Simulation summary

With HSE06, we obtain for Cd4Pb2Se5Te in P3m1, No. 156 (pressure: 0.5 GPa) a volume of 32.9 Å³/atom.

With r2SCAN+D3(BJ), we obtain for C4H8N3O4P in P1 a volume of 9.3 Å³/atom. Experiment gives it a volume of 9.61 Å³/atom (293 K, diffraction).

Calculations on K3NaAg2Te3 in Amm2, No. 38 with SevenNet-l3i5 (machine-learned potential) yield a volume of 30.9 Å³/atom.

Calculations on BiFeSbO6 in P-3, No. 147 with r2SCAN+U yield a volume of 12.5 Å³/atom.

Calculations on CuPd3O4 in Pnnm with r2SCAN+rVV10 yield a volume of 11.9 Å³/atom.

With r²SCAN, we obtain for K4MgF6 in R-3c, No. 167 a volume of 16.4 Å³/atom.

With r2SCAN+rVV10, we obtain for RbHg2TcBr8 in P-1, No. 2 a volume of 31.1 Å³/atom.

With r2SCAN+U, we obtain for CaCu2O4 in Pbcm, No. 57 a volume of 11.4 Å³/atom.

Calculations on Rb6MgBr8 in Fm-3m, No. 225 with r2SCAN+rVV10 yield a volume of 40.6 Å³/atom.

With GGA-PBEsol, we obtain for AgNbSeS2 in Cmc21, No. 36 a volume of 18.4 Å³/atom.

Calculations on V6SnGe in Pm-3, No. 200 with r²SCAN yield a volume of 14.2 Å³/atom.

Calculations on RbNa2Ca2Nb5O16 in P4/mmm with HSE06 yield a volume of 13.5 Å³/atom.

Calculations on Ga4BAs5 in I-4m2, No. 119 with PET-OMat-S+D3(BJ) (machine-learned potential) yield a volume of 20.9 Å³/atom.

With r²SCAN, we obtain for AgInSnS4 in Imma, No. 74 a volume of 22.6 Å³/atom.

With GGA-PBEsol, we obtain for Mg2Sc2Cu4B in I4/mmm, No. 139 a volume of 15.0 Å³/atom.

Calculations on Ba4Ni in Fdd2, No. 43 (under biaxial strain of -1% in the (001) plane) with PET-OMat-S (machine-learned potential) yield a volume of 51.0 Å³/atom.